Calculated properties

Within r2SCAN, YPO [Pnma] is found to have a shear modulus of 102 GPa, a Young's modulus of 243 GPa, a Poisson ratio of 0.20, a density of 5.18 g/cm³, a hydrostatic bulk modulus of 133 GPa and a universal anisotropy index of 0.24.
Within r²SCAN and r²SCAN+rVV10, CsAuTe [Pmma] is found to have a highest polar longitudinal frequency of 205 cm-1.
Within r²SCAN+U, Zn₂V₄O₉ [C2/c] is found to have a bulk modulus of 99 GPa.
Cs₂SrMgSb₂ [Ibam] was studied in r²SCAN+rVV10, where its electrons per atom (filled shells, Cs 5p) equals 6.0, its band centre from the valence band top (filled shells, Cs 5p) equals -9.38 eV, its electrons per atom (filled shells, Sb 5s) equals 1.8, its band centre from the valence band top (filled shells, Sb 5s) equals -7.70 eV, its electrons per atom (filled shells, Sb 5p) equals 4.9 and its band centre from the valence band top (filled shells, Sb 5p) equals -0.82 eV.
Ti₂NiAl₃ [P6₃/mmc] was studied in r2SCAN, where its plasma frequency equals 2.47 eV, its rms Fermi velocity equals 2.51 ×10⁵ m/s, its resistivity times mean free path equals 22.3 ×10⁻¹⁶ Ω m², its lowest plasma frequency equals 2.11 eV, its highest plasma frequency equals 3.07 eV and its resistivity times mean free path along best axis equals 15.9 ×10⁻¹⁶ Ω m².
ScSbNi₂O₆ [R3] (-0.5% biaxial strain parallel to (112̄0)) was studied in SevenNet-l3i5 (machine-learned potential) (remark: not the ground state), where its lowest optical phonon at the zone centre (negative if imaginary) equals 155.6 cm⁻¹.
Within r2SCAN, Ba3Au4Zn2In2 [P-3m1] is found to have a field gradient Vzz (Zn) of 8.41 ×10²¹ V/m², a field gradient's asymmetry (Zn) of 0.00, a quadrupole coupling size (Zn) of 24.8 MHz and a highest NQR line (Zn) of 7.44 MHz.
Within r2SCAN, the (2 0 1̄) surface plane of Sc₂Ta₂C₃ [C2/m] is found to have a work function of 3.2 eV.
Tl2UO4 [I4/mmm] was studied in HSE06, where its calculated least direct gap equals 3.36 eV, its calculated band gap with spin-orbit coupling equals 2.58 eV and its calculated least direct gap with spin-orbit coupling equals 3.19 eV.
Within WC, L12 Au₃Cu is found to have a volume of 16 Å³ per atom. As measured, Au3Cu (Pm-3m) has a volume of 17.07 Å³/atom (diffraction).
Within HSE03, ordered Hg₀.₇₅Cd₀.₂₅S₀.₅Te₀.₅ [Cm] is found to have a calculated band gap of 0.0 eV.
Interstitial Ga in chalcopyrite CuGaSe2 [I-42d] was studied in r²SCAN with HSE06 band edges, where its transition level above valence band (+1/0) equals 1.34 eV and its transition level below conduction band (+1/0) equals 0.01 eV.
Within r²SCAN+rVV10, Sr₂CaSnN [P4/mmm] is found to have an interband ε2 (3 eV) of 7.1 and an interband ε2 (5 eV) of 3.9.
Within r2SCAN, CsLi₂As [I4₁/amd] is found to have a density of 2.47 g/cm³, an energy above competing phases of 152 meV/atom and a cohesive energy of 2.24 eV/atom.
Within r2SCAN, Hf₃Fe₂Ru [P4/mmm] is found to have an interband ε2 (0.5 eV) of 53, an interband ε2 (0.75 eV) of 35, an interband ε2 (1 eV) of 30, an interband ε2 (1.25 eV) of 28, an interband ε2 (1.5 eV) of 25 and an interband ε2 (2 eV) of 20.
Within r²SCAN + SOC, Ta₅CrFe₄ [P4/mmm] is found to have an orbital moments (spins along a, Cr) of -0.029 μB.
Pd₆Ag₂BP [R3̄] was studied in r2SCAN, where its volume equals 15 Å³ per atom.
Within r²SCAN+rVV10, a random mixed crystal of BaAgP₀.₇₆₇Bi₀.₂₃₃ [P6₃/mmc] is found to have a mean nearest neighbour distances (Ag–Bi) of 2.85 Å and a mean nearest neighbour distances (Ag–P) of 2.60 Å.
Ca3IrGe3 [Cmcm] was studied in r2SCAN, where its colour CIELAB (L*) equals 75, its colour CIELAB (a*) equals -3, its colour CIELAB (b*) equals 4 and its colour CIELAB (C*) equals 5.
A two-dimensional crystal of ordered MoS₁.₅Te₀.₅ [C2/m] (1 layer thick) was studied in r²SCAN+D3(BJ)-ATM, where its cleavage energy equals 0.3 J/m².
Within r2SCAN, a gallium atom occupying a silicon lattice site (site 5 of 5) in W₃Si₅C₈ [Cm] (sublattice concentration 1/10) is found to have a lattice constant a of 19.96 Å, a lattice constant b of 3.215 Å, a lattice constant c of 5.848 Å, a mean distance from the doped site to its 4 nearest neighbours of 1.972 Å and a change in volume per atom of 1.292 %.
Within HSE06 + SOC, hole transport in MoO₃ (molybdenum trioxide) [Pc] is found to have a highest power factor over relaxation time (300 K) of 15 ×10¹⁰ W/(m K² s), a highest power factor over relaxation time (600 K) of 41 ×10¹⁰ W/(m K² s) and a highest power factor over relaxation time (900 K) of 52 ×10¹⁰ W/(m K² s).
The (21-30) surface of Ta2V3Si [P63/mmc] was studied in r2SCAN, where its surface energy equals 2.8 J/m².
A neutral vacant copper site (6-fold site) in Y₃Cu₉Al₂ [C2/m] (pure-element reservoirs, 28-atom supercell) was studied in LDA (remark: doubtful: it includes the strain energy of another functional's geometry), where its formation energy equals 1.2 eV.